## InCrS₂ in Cm
r2SCAN results
In 5s PDOS per atom integrated over occupied states: 1.6
VBM-referenced center of mass of the occupied In 5s partial DOS: -3.38 eV
In 5p PDOS per atom integrated over occupied states: 1.2
Cr 3d PDOS per atom integrated over occupied states: 4.7
VBM-referenced center of mass of the occupied Cr 3d partial DOS: -2.14 eV
S 3p PDOS per atom integrated over occupied states: 4.7

## BiMg2MnO6 in R3
r2SCAN+U results
elastic constant C15: -10.8 GPa

## LiBC4P4 in P-43m
r2SCAN results
ε(0): 3.7

## Mg₃Ag₂Au in P3̄m1
r2SCAN results
plasma frequency: 7.83 eV
√⟨v_F²⟩: 12.6 ×10⁵ m/s
ρ0 × λ: 10.4 ×10⁻¹⁶ Ω m²
min. plasma freq.: 7.54 eV
ωp,max: 7.96 eV
resistivity scaling figure of merit ρλ for the best axis: 10.0 ×10⁻¹⁶ Ω m²

## P4/nmm TaMoN(001) on I41/amd Sn(110)
r2SCAN+rVV10 results
work per unit area to separate the interface into two free surfaces: 1.33 J m⁻²
minimum atom–atom distance between film and substrate: 2.95 angstrom
ΔΦ (TaMoN relative to Sn): -1.76 eV

## LiAg₂SbS₄ in I4̄
PET-OMat-S (machine-learned potential) results
lowest zone-center optical phonon frequency (negative if imaginary): 30.89 cm⁻¹

## Y₄AuSe₃ in Cmmm
r2SCAN results
N(EF): 0.56 per eV per atom

## Ba₂La₂MnW₂O₁₂ in R3̄m
r2SCAN+U results
CBM effective mass: 3.10 m_0

## rock-salt lead telluride, uniaxial [111] strain of +3.6%, laterally clamped
SG4 results
lowest zone-center optical phonon frequency (negative if imaginary): 27.38 cm⁻¹

## diamond cubic silicon in Fd3̄m, vacancy–Sn complex (V_Si–Sn_Si)
HSE06 results
remark: at or just beyond a band edge in HSE06
E(+2/+1) - E_VBM: -0.02 eV
E_CBM - E(+2/+1): 1.16 eV

## Ca₂Rh₂As in Fdd2
r2SCAN results
formation energy: -0.82 eV per atom

## amorphous Si23Se77
r2SCAN with HSE06's shift results
remark: a learned potential made the glass; this method failed a lab check: Tauc gap, between like materials
calculated Tauc-plot optical bandgap: 1.865 eV

## La₂Cu₃Sn₆ in Cmcm
r2SCAN results
DOS(EF) (with SOC): 0.30 per eV per atom

## CuSnOS in P4/nmm
r2SCAN+rVV10 results
formation energy: -0.64 eV per atom

## InAlS₃ in R3m, under biaxial strain of +2.25% in the (0001) plane
vdW-DF2 results
V/N: 25.4 Å^3/atom

## Fm-3m NiSi2(110) on Pmc21 AlGaN2(100) [wurtzite (11-20)]
r2SCAN+rVV10 results
remark: this method failed a lab check: work of separation
work per unit area to separate the interface into two free surfaces: 2.13 J m⁻²

## copper(II) fluoride (CuF₂) in Pbca
r2SCAN results
formation energy: -1.82 eV per atom
measured: CuF2 (P21/c): formation enthalpy -542.7 kJ/mol (298 K)

## K₂SrZn₂O₄ in C2/m
r2SCAN results
V/N: 16.9 Å^3/atom

## AlB in R-3m
rev-vdW-DF2 results
V/N: 10.8 Å^3/atom

## CoSi₂(001)//Si₀.₅Ge₀.₅(001) interface, Se on Ge/Si site, 1.62 × 10¹⁴ atoms per square centimeter
r2SCAN results
remark: a lone dopant may differ; an idealized interface; this method failed its lab check
ΔSBH for electrons (doped − undoped): 0.08 eV

## Sr2Fe2OSe2F2 in I4/mmm, at 300 K
r2SCAN results
median heat-carrier speed in the least thermally conductive direction: 1.7 km/s
median lifetime of heat-carrying phonons along the direction of lowest thermal conductivity: 6.2 ps

## Ba₂NiI in P2₁/m
OFR2 results
DOS near EF (about ±0.2 eV): 0.891 states/eV per atom

## Ca₂RhN₂ in C2/m
r2SCAN results
mean Bader effective charge QB of Ca: 1.43 e
mean Bader effective charge QB of Rh: 0.08 e
mean Bader effective charge QB of N: -1.47 e

## Ag(001) deposited on Ta-ended Ta₂N(0001)
r2SCAN+rVV10 results
reversible work per unit area to separate the interface into two free surfaces: 3.25 J m⁻²
work of adhesion (limited to the metal's work of cohesion): 2.59 J m⁻²
Young's contact angle: 0 deg
interlayer distance at the interface: 2.25 angstrom

## Cd₂SnPbPSb₃ in P1
TM results
DOS near EF (about ±0.4 eV): 0.119 states/eV per atom
alloy formation enthalpy from the C2 parent compounds Cd₂Sn₂PSb₃ and Cd₂Pb₂PSb₃: -0.022 meV/atom

## Sc₂WO₆ in P4₂/mnm, Mn atom occupying a Sc lattice site
r2SCAN with HSE06 band edges results
remark: further charges may be stable
E(0/-1) - E_VBM: 2.31 eV
E_CBM - E(0/-1): 1.62 eV

## CaZrCl₆ in C2/m
r2SCAN+rVV10 results
calculated Eg: 3.68 eV

## CuAlI₂Cl₂ in C2
r2SCAN+rVV10 results
E_above_hull: 69 meV/atom
cohesive energy (E_coh): 3.23 eV per atom
theoretical density: 3.75 g/cc
formation energy per atom including spin-orbit coupling: -0.982 eV per atom

## RbNp(SO₄)₂ in P2₁/c
r2SCAN+U results
V/N: 14.5 Å^3/atom
measured: volume 14.26 Å³/atom (296 K, diffraction)

## ordered Hg₀.₈Mg₀.₂S₀.₈Te₀.₂ in Imm2
PET-MAD-S 1.6 (machine-learned potential) results
remark: without LO-TO splitting
highest optical phonon frequency at Γ: 343 cm⁻¹

## FeSi-type RuGe
r2SCAN results
K/μ: 2.08
compressional wave velocity: 5.51 km/s
vt: 2.98 km/s
mean sound velocity vm: 3.33 km/s
Debye temperature θD: 408 K
κL,min: 1.1 W/m-K

## ScFe₂Ga in Pmma
r2SCAN results
Js: 0.80 T
spin polarization P at the Fermi energy: -18 %